potassium lanthanum hexacyanoferrate(II) (KLaFe(CN)6) (#163); r2SCAN; cell volume per atom 18.2 Å^3/atom [lab value: volume = 18.24 Å³/atom (150 K, diffraction)]
zinc indium selenide (ZnIn2Se4) (#82); r2SCAN; mass per unit volume 5.28 g/cc; decomposition energy (negative if stable) -20 meV atom⁻¹; cohesive energy Ec 3.10 eV per atom [lab value: density = 5.44 g/cm³ (defect chalcopyrite)]
LiAl(CN2)2 (#60); r2SCAN; strongest IR peak position 2174 cm-1; intensity of the strongest IR band 4389 km/mol; sum of IR intensities 8727 km/mol; highest polar longitudinal optical phonon frequency 2311 cm-1
calcium magnesium tungstate (Ca2MgWO6) (#14), Nb_W; r2SCAN with HSE06 band edges; unpaired electron number in the q = +1 state 0.00; unpaired electron number in the q = 0 state 1; unpaired electron number in the q = -1 state 0.00
ordered Cd0.5Zn0.5O (#4); r2SCAN; hole effective mass along a 0.72 m0; effective mass of holes in the b direction 2.8 m0; effective mass of holes along c* 29 m0
Ni9Al2As (P4/mmm); r2SCAN; distance between the nearest nickel and aluminum atoms 2.48 Å; distance between the nearest nickel and arsenic atoms 2.49 Å; Ni–Ni nearest-neighbor distance 2.49 Å
Y3CuSnS7 (P63), electrons; r2SCAN with spin–orbit coupling; thermoelectric power at 600 K and a carrier density of 1e+18 cm⁻³ -642 uV/K; thermoelectric power at 600 K and a carrier density of 1e+19 cm⁻³ -444 uV/K; thermoelectric power at 600 K and a carrier density of 1e+20 cm⁻³ -251 uV/K; thermoelectric power at 600 K and a carrier density of 1e+21 cm⁻³ -82 uV/K
Bi3InSe6 (#160); r2SCAN+rVV10; magnetic moment per atom 0.00 μB per atom
HfZr2IrCu2Al3 (#38); r2SCAN; compression modulus 146 GPa
Sr3NiPtO6 (#167); r2SCAN+U; VB effective density of states at 300 K 1.3e+20 cm⁻³; energy separation to the next valence band of the same spin 0.06 eV; energy spacing ΔE between the α- and β-spin valence-band tops 0.14 eV
yttrium oxytelluride (Y2O2Te) (#139), (110)-plane biaxial strain: -1.6%; HSE06+BSE; binding energy of the lowest zero-momentum exciton 0.392 eV; photon energy of the first optically allowed exciton resonance 2.641 eV; n_BSE(589 nm) 2.983
CsLiO2Cl (Cm); r2SCAN; calculated E_gap 0.00 eV